Computed values

monoclinic Br5CdKZn (C2/c, monoclinic) | r²SCAN with spin–orbit coupling | energy separation of the spin-split valence bands: 0.00 meV | spin-splitting coefficient αVB: 0.00 eV Å | spin-splitting energy ΔE (CB): 0.00 meV | spin-splitting coefficient αCB: 0.00 eV Å
CsAcTa2O7 (P4/mmm) | r²SCAN with spin–orbit coupling | energy separation of the spin-split valence bands: 0.00 meV | spin-splitting coefficient αVB: 0.00 eV Å | spin-splitting energy ΔE (CB): 0.00 meV | spin-splitting coefficient αCB: 0.00 eV Å
GaSn (Pmmn) | r²SCAN | Sn 5p orbital occupancy per atom: 2.2 | centre of gravity of the occupied Sn 5p states with respect to the Fermi energy: -3.16 eV
monoclinic Ge4Pt3Zr (Pm, monoclinic) | vdW-DF2 | D(E) averaged from about 0.2 eV below to about 0.2 eV above EF: 0.542 states/eV per atom
Sc6As2Te3Se (C2/m), neutral Sc vacancy (next to 1 As, 2 Se and 3 Te), 36-atom cell | GGA-PBEsol | D(E) averaged from about 0.4 eV below to about 0.4 eV above EF: 0.446 states/eV per atom
TiSiO4 (I-4m2) | rigid-ion Morse (force field) | G_Hill: 89.12 GPa | Young's modulus E in the Hill approximation: 236.1 GPa | c11: 340.9 GPa | c12: 208.9 GPa | c13: 183.8 GPa | c33: 239.5 GPa
tetragonal Ba2Se2Te (I4/mmm, tetragonal), sulfur at the selenium position, in the growth environment that most promotes this defect | r²SCAN+rVV10 with HSE06 band edges (remark: further charges may be stable) | formation energy E_f of the defect with charge +2 for a Fermi level at the top of the valence band: 0.87 eV | formation energy E_f of the defect with charge 0 for a Fermi level at the top of the valence band: 0.08 eV
orthorhombic zinc germanium nitride (Pna2_1, orthorhombic) | SevenNet-l3i5+D3(BJ) (machine-learned potential) | cell volume per atom: 11.5 Å3/atom [experiment: volume 11.40 Å³/atom (diffraction)]
monoclinic C4Hf8N3 (C2/m, monoclinic) | r²SCAN | unscreened intraband plasma energy: 3.77 eV | lowest principal unscreened plasma frequency: 3.60 eV | lowest-energy plasmon: 21.24 eV | percentage of solar radiation absorbed by an opaque slab: 48 % | visible transmittance T_vis at a film thickness of 10 nm: 34 % | hyperbolic window width: 0.00 eV
orthorhombic Nb2Pd3Se8 (Pbam, orthorhombic) | r²SCAN | palladium phonon band centre: 157 cm^-1 | niobium phonon band centre: 201 cm^-1 | selenium phonon band centre: 165 cm^-1
monoclinic AuSb2Sr2 (C2/m, monoclinic) | r²SCAN+rVV10 | Au 5d orbital occupancy per atom: 9.8 | centre of gravity of the occupied Au 5d states with respect to the Fermi energy: -5.39 eV | Sb 5s orbital occupancy per atom: 1.8 | centre of gravity of the occupied Sb 5s states with respect to the Fermi energy: -9.65 eV | Sb 5p orbital occupancy per atom: 4.4 | centre of gravity of the occupied Sb 5p states with respect to the Fermi energy: -2.70 eV
cubic hafnium(IV) nitride (I-43d, cubic), vanadium at the hafnium position | r²SCAN with HSE06 band edges | (+/0) donor level above the valence band: 0.56 eV | (+/0) donor level below the conduction band: 1.39 eV | (0/-) acceptor level above the valence band: 1.19 eV | (0/-) acceptor level below the conduction band: 0.75 eV | (-/2-) double acceptor level above the valence band: 1.81 eV
KNiPuS3 (Cmcm) | r²SCAN | energy above hull (E_hull): 4 meV/atom | cohesion energy: 4.42 eV per atom | density ρ: 5.14 g/cm3 | E_form (SOC): -1.488 eV per atom
monoclinic Ag3In2Sc4 (C2/m, monoclinic) | r²SCAN | net spin moment: 0.00 Bohr magnetons per atom
orthorhombic Ba2BiFeO5 (Cmc2_1, orthorhombic) | r²SCAN+U | net spin moment: 0.00 Bohr magnetons per atom
orthorhombic BaBi2Rh2 (Fddd, orthorhombic) | r²SCAN+rVV10 | unscreened intraband plasma energy: 2.15 eV | lowest principal unscreened plasma frequency: 1.95 eV | lowest-energy plasmon: 10.81 eV | plasmonic quality factor −ε1/ε2 at 633 nm: 0.01 | percentage of solar radiation absorbed by an opaque slab: 51 % | visible transmittance T_vis at a film thickness of 10 nm: 37 %